Simulation summary

r2SCAN predicts that AlN in F-43m (+1.6% biaxial strain in the (001) plane, other dimensions held) has a static k value of 8.3. As measured, AlN (F-43m) has a static permittivity of 8.07 (film, from the ellipsometric dielectric function).

r2SCAN predicts that cubic Laves phase Pt2Na has a mean atomic volume of 17.6 Å³/atom. In the lab, it shows a volume of 17.45 Å³/atom (diffraction).